* Pb₃Se₄Sr (space group Cmmm, orthorhombic): r²SCAN (remark: without LO-TO splitting) highest phonon wavenumber at q = 0 (without LO–TO splitting) 150 cm-1
* BiCs₄Rb₂Sb (space group P-6m2, hexagonal): r2SCAN+rVV10 calculated minimum direct band gap with spin-orbit coupling 0.20 eV
* InPt₉V₂ (space group P4/mmm, tetragonal): r2SCAN + spin-orbit coupling MAE per unit volume 2.49 MJ/m³, E_MCA 1.4 meV per magnetic atom
* CuGeMg₂ (space group P2₁/m, monoclinic): r²SCAN L* (CIELAB colour) 80, redness (a*) -1, CIE 1976 b* coordinate -1, CIE 1976 a,b chroma 1
* Ge₆Hf₂Ta (space group C222, orthorhombic), (001) facet, 6.9 Å film: HSE (remark: doubtful) electronic DOS in a window of about ±0.2 eV centered on the Fermi energy 0.474 states/eV per atom
* hexagonal diamond silicon, As(Si) defect: r2SCAN with HSE06 band edges (0/1+) defect level above the top of the valence band 0.94 eV, (0/1+) defect level below the bottom of the conduction band 0.03 eV; vs observed: Si (Fd-3m): defect level below the conduction band = 0.054 eV (for As, shallow donor); Si (diamond, Fd-3m): defect level below the conduction band = 0.054 eV (for As, donor)
* BrHNa₂S (space group P2₁/m, monoclinic): HSE calculated VBM–CBM gap 4.49 eV
* Ca₃MnO₆Zn (space group R-3c, rhombohedral): HSE maximum magnitude of the atomic-sphere moment μ(Mn) 2.61 μ_B; vs observed: ordered moment = 2.36 μB (for Mn, at 5 K, by neutron diffraction, on a powder)
* MnPtSe4 (space group C2/m): r2SCAN+rVV10 1D u_rms(Mn) at 0 K 0.044 Å, 1D u_rms(Pt) at 0 K 0.030 Å, 1D u_rms(Se) at 0 K 0.041 Å
* Mn2FeSi (space group I4/mmm): r²SCAN magnetization 0.31 T, Fermi-level spin polarization 39 %
* Ca₈Pd₃Pt₂ (space group Cmmm, orthorhombic): r²SCAN spectral reflectance R(λ) at 450 nm 53 %, spectral reflectance R(λ) at 550 nm 63 %, spectral reflectance R(λ) at 633 nm 64 %, spectral reflectance R(λ) at 650 nm 65 %
* film of VSi₂ on GaP(001): r²SCAN interfacial energy per unit area (γ_int) 1.69 J/m2